Simulation summary

According to DFT (r2SCAN), IrMoTaHf (F-43m) has a shear modulus of 117 GPa, an E of 302 GPa, a ν of 0.29, a volumetric mass density of 16 g/cm³, a bulk modulus under hydrostatic loading of 238 GPa and a universal anisotropy index (5G_V/G<sub>R</sub> + K<sub>V</sub>/K<sub>R</sub> − 6) of 0.31.
At the DFT (r2SCAN) level, Sr2NiSi3 (Fmmm) shows a shear modulus of 49.4 GPa, an E of 120 GPa, a ν of 0.21, a volumetric mass density of 3.97 g/cm³, a bulk modulus under hydrostatic loading of 68.0 GPa and a universal anisotropy index (5G_V/G<sub>R</sub> + K<sub>V</sub>/K<sub>R</sub> − 6) of 0.33.
According to DFT (r2SCAN), Rh<sub>2</sub>K<sub>2</sub>GeO<sub>6</sub> (C2/m) has a zz component of the Ge electric-field-gradient tensor in its principal axis system of 5.28 ×10²¹ V/m², an EFG asymmetry parameter η at the Ge site of 0.06, a magnitude of the Ge quadrupole coupling constant of 25.0 MHz and a highest zero-field quadrupole resonance frequency of the Ge nuclei of 4.17 MHz.
According to hybrid DFT (HSE06), CdZnSe2 (I-42d) has a calculated bandgap of 1.91 eV. In experiments on CdZnSe2 (alloy, F-43m), the band gap is 2.1 eV (experimental value quoted from Adachi's 2009 compilation).
According to r2SCAN+rVV10, melt-quenched amorphous 90ZrO<sub>2</sub>·5GeO<sub>2</sub>·5HfO<sub>2</sub> (remark: a learned potential made the glass) has a specific mass of 5.69 g/cm³.
According to DFT (r2SCAN), AuScGe (P-62m) has a plasma frequency ω<sub>p</sub> of 1.31 eV, a Fermi-surface rms average of v<sub>F</sub> of 2.65 ×10⁵ m/s, a figure of merit ρ<sub>0λ</sub> of 89.9 ×10⁻¹⁶ Ω m², a lowest free-carrier plasma energy of 0.94 eV, a plasma frequency along the direction where it is highest of 1.83 eV and a product of bulk resistivity and mean free path (ρ<sub>0λ</sub>) along the optimal axis of 48.2 ×10⁻¹⁶ Ω m².
According to DFT (r2SCAN), CoFe<sub>3</sub> (R-3m) has a plasma frequency ω<sub>p</sub> of 6.43 eV, a Fermi-surface rms average of v<sub>F</sub> of 7.53 ×10⁵ m/s, a figure of merit ρ<sub>0λ</sub> of 10.6 ×10⁻¹⁶ Ω m², a lowest free-carrier plasma energy of 6.39 eV, a plasma frequency along the direction where it is highest of 6.53 eV and a product of bulk resistivity and mean free path (ρ<sub>0λ</sub>) along the optimal axis of 9.37 ×10⁻¹⁶ Ω m².
At the DFT (r2SCAN) level, Ga<sub>6</sub>V<sub>6</sub>Hf (Immm) shows a Weiss constant θ of -223 K.
According to DFT (r2SCAN), LuH<sub>3</sub> (P-3c1) has an interband transition threshold of 1.94 eV, a solar-weighted absorptance of an optically thick sample of 75 %, a VLT (10 nm film) of 68 %, a hyperbolic bandwidth of 0.00 eV and an average interband ε₂ between 800 and 2500 nm of 0.00.
According to r2SCAN+rVV10, melt-quenched amorphous Ga<sub>6</sub>Ge<sub>37</sub>As<sub>26</sub>S<sub>31</sub> (remark: a learned potential made the glass) has a constant-volume specific heat (harmonic approximation, 500 K) of 0.400 J g⁻¹ K⁻¹ and a constant-volume specific heat (harmonic approximation, 600 K) of 0.404 J g⁻¹ K⁻¹.
According to r2SCAN+rVV10 with HSE06 band edges, the NiF<sub>2</sub> (101)/Mg<sub>2</sub>PN<sub>3</sub> (100) heterojunction has a valence-band offset (NiF<sub>2</sub> minus Mg<sub>2</sub>PN<sub>3</sub>) of -1.67 eV and a conduction-band offset (NiF<sub>2</sub> minus Mg<sub>2</sub>PN<sub>3</sub>) of -0.835 eV.
At the r2SCAN+rVV10 level, CuK<sub>2</sub>Br<sub>2</sub>Cl<sub>2</sub> (Cmmm) shows a calculated direct gap E<sub>g</sub>^dir of 1.14 eV.
At the DFT (r2SCAN) level, Rh5GaAl2 (Pbam) shows a D(E<sub>F</sub>) of 0.56 per eV per atom.
At the DFT (r2SCAN) level, the (101) surface of alpha-MgPd3 (I4/mmm) (ending in half a plane of Pd over Mg, Pd and Pd) shows a displacement of surface palladium atoms away from the middle of the slab of -0.16 Å.
According to DFT (r2SCAN), rock-salt TaC (under uniaxial strain of +3% in the [111] direction) has a softest optical mode frequency at q = 0 (negative if unstable) of 512.3 cm-1.
At the DFT (r2SCAN) level, PdMgCsF<sub>5</sub> (Imma) shows an energy above the convex hull of 7 meV atom⁻¹, a cohesive energy of 4.13 eV per atom and a volumetric mass density of 4.62 g/cm³.
At the HSE06 + SOC level, p-type transport in anti-K2NiF4-type Ba<sub>4</sub>As<sub>2</sub>O shows a thermopower S with 1e+18 carriers/cm³ at 900 K of 625 μV K⁻¹, a thermopower S with 1e+19 carriers/cm³ at 900 K of 435 μV K⁻¹, a thermopower S with 1e+20 carriers/cm³ at 900 K of 256 μV K⁻¹ and a thermopower S with 1e+21 carriers/cm³ at 900 K of 138 μV K⁻¹.
At the hybrid DFT (HSE06) level, w-AlN ((11-20)-plane biaxial strain: -1.6%) shows a calculated bandgap of 5.76 eV. In experiments on unstrained AlN (hexagonal, P63mc), the band gap is 5.9 eV (293 K).
According to r2SCAN + SOC, electrons in YSF (P63/mmc) has a thermopower S with 1e+18 carriers/cm³ at 900 K of -712 μV K⁻¹, a thermopower S with 1e+19 carriers/cm³ at 900 K of -514 μV K⁻¹, a thermopower S with 1e+20 carriers/cm³ at 900 K of -318 μV K⁻¹ and a thermopower S with 1e+21 carriers/cm³ at 900 K of -142 μV K⁻¹.
According to BEEF-vdW against the same mixture relaxed again, Cr<sub>5</sub>B (Cmcm) (compare: mixture) has a BEEF-vdW energy relative to the mixture of competing phases of 26 meV atom⁻¹.
According to DFT (r2SCAN), La3CuO6 (Cmc21) has a Curie temperature of 29 K, a mean-field ordering temperature of 42 K, a Weiss constant θ of 42 K, an energy span of the magnon dispersion of 21 meV, a magnon stiffness of 49 meV Å² and an exchange stiffness of 0.25 pJ/m.
At the SevenNet-0 (machine-learned potential) level, Co2FeAl (Fm-3m) (+0.75% uniaxial strain along [111]) shows a volume of 11.6 A^3/atom.
At the DFT (r2SCAN) level, Au5AgAl (P4/mmm) shows a bulk resistivity at room temperature of 7.6 micro-ohm cm.
According to DFT (r2SCAN), La4C5Cl2 (C2/m) has a 46 component of the elastic stiffness tensor in Voigt notation of 12.9 GPa.